Ag5ZnGa2 in Pbam / DFT-r2SCAN / hull distance: 51 meV/atom / cohesive energy (E_coh): 2.67 eV per atom / electronic DOS g(EF): 0.28 per eV per atom / bare linear specific-heat coefficient γb: 5.20 mJ/(mol K²) / ρ_calc: 9.33 g/cm3
η2-CuAl in C2/m / DFT-r2SCAN / constant-volume heat capacity at 50 K: 8.6 J/(mol K) / constant-volume heat capacity at 100 K: 25.6 J/(mol K) / constant-volume heat capacity at 200 K: 40.6 J/(mol K) / constant-volume heat capacity at 298 K: 45.2 J/(mol K) / constant-volume heat capacity at 600 K: 48.6 J/(mol K) / constant-volume heat capacity at 1000 K: 49.4 J/(mol K) [expt.: heat capacity = 48.2 J/(mol K) (298 K)]
magnesium monoxide (MgO) / r2SCAN, harmonic, at constant volume / harmonic phonon specific heat Cph at 298 K using the r2SCAN functional: 36.6 J/(mol K) [expt.: heat capacity = 37.2 J/(mol K) (300 K)]
Mg4NiRh in I422 / PBEsol+DMFT / Sommerfeld coefficient: 6.720 mJ/(mol K²)
HfNiRhTi in F-43m / DFT-r2SCAN / hull distance: 118 meV/atom / cohesive energy (E_coh): 5.84 eV per atom / electronic DOS g(EF): 0.99 per eV per atom / bare linear specific-heat coefficient γb: 9.36 mJ/(mol K²) / ρ_calc: 10.45 g/cm3 / formation energy per atom including spin-orbit coupling: -0.565 eV per atom
Co4ScTi3 in P4/mmm / DFT-r2SCAN / hull distance: 18 meV/atom / cohesive energy (E_coh): 5.00 eV per atom / electronic DOS g(EF): 0.47 per eV per atom / bare linear specific-heat coefficient γb: 8.88 mJ/(mol K²) / ρ_calc: 6.35 g/cm3
La2MgPt2 in P4/mbm / DFT-r2SCAN / hull distance: 31 meV/atom / cohesive energy (E_coh): 5.24 eV per atom / electronic DOS g(EF): 0.68 per eV per atom / bare linear specific-heat coefficient γb: 7.95 mJ/(mol K²) / ρ_calc: 9.27 g/cm3 / formation energy per atom including spin-orbit coupling: -1.020 eV per atom
hcp scandium (Sc) in P6_3/mmc / DFT-PBEsol / isotropically averaged linear thermal expansion coefficient (TEC) at room temperature: 8.905 10⁻⁶/K / macroscopic Grüneisen parameter at room temperature: 0.876 / Cp at room temperature: 25.10 J/(mol K) / entropy (298.15 K): 34.00 J/(mol K) [expt.: linear thermal expansion coefficient = 10 10⁻⁶/K, Grüneisen parameter = 1.17 (hcp, lattice part, thermal expansion and heat capacity), heat capacity = 25.5 J/(mol K) (hexagonal, 273 K), standard entropy = 8.28 cal/(mol K) (α, 298 K)]
CInLa2Y in P4/mmm / DFT-r2SCAN / hull distance: 39 meV/atom / cohesive energy (E_coh): 4.90 eV per atom / electronic DOS g(EF): 0.35 per eV per atom / bare linear specific-heat coefficient γb: 4.10 mJ/(mol K²) / ρ_calc: 5.98 g/cm3
Co5La2Zn12 in R-3m / DFT-r2SCAN / hull distance: 72 meV/atom / cohesive energy (E_coh): 2.76 eV per atom / electronic DOS g(EF): 0.44 per eV per atom / bare linear specific-heat coefficient γb: 19.6 mJ/(mol K²) / ρ_calc: 7.75 g/cm3
CsHf6N12Zr3 in P31m / a learned potential, harmonic, on a structure that the potential relaxed and DFT didn't / ω_upper/ω_lower of the lowest phonon gap (MLIP, 1 if none): 1.02 / ZPE (MLIP): 64.1 meV/atom / vibrational entropy at 298 K from a machine-learning potential: 484 J/(mol K)
Cr2O9Sr3Ti in C2 / r2SCAN+U / entropy of lattice vibrations at 50 K: 15 J/(mol K) / entropy of lattice vibrations at 100 K: 70 J/(mol K) / entropy of lattice vibrations at 200 K: 196 J/(mol K) / entropy of lattice vibrations at 298 K: 303 J/(mol K) / entropy of lattice vibrations at 600 K: 532 J/(mol K) / entropy of lattice vibrations at 1000 K: 716 J/(mol K)
Ir2Si in Fm-3m / DFT-r2SCAN / lowest optical phonon frequency at Γ (imaginary shown as negative): 160.4 cm-1 / isotropically averaged linear thermal expansion coefficient (TEC) at room temperature: 6.105 10⁻⁶/K / macroscopic Grüneisen parameter at room temperature: 1.967 / Cp at room temperature: 69.57 J/(mol K) / entropy (298.15 K): 92.31 J/(mol K) [expt.: Ir2Si (Pnma): linear thermal expansion coefficient = 9.37 10⁻⁶/K (powder, 298 to 1373 K, high-temperature X-ray diffraction)]
GeTi in Pnma / PBEsol+DMFT / Sommerfeld coefficient: 1.216 mJ/(mol K²)
La6S5 in C2/m / r2SCAN+rVV10 / hull distance: 40 meV/atom / cohesive energy (E_coh): 5.91 eV per atom / electronic DOS g(EF): 0.57 per eV per atom / bare linear specific-heat coefficient γb: 14.7 mJ/(mol K²) / ρ_calc: 5.49 g/cm3
Au3Bi4PdSr2 in P-4m2 / r2SCAN+rVV10 / hull distance: 80 meV/atom / cohesive energy (E_coh): 3.49 eV per atom / electronic DOS g(EF): 0.30 per eV per atom / bare linear specific-heat coefficient γb: 7.2 mJ/(mol K²) / ρ_calc: 10.47 g/cm3 / formation energy per atom including spin-orbit coupling: -0.461 eV per atom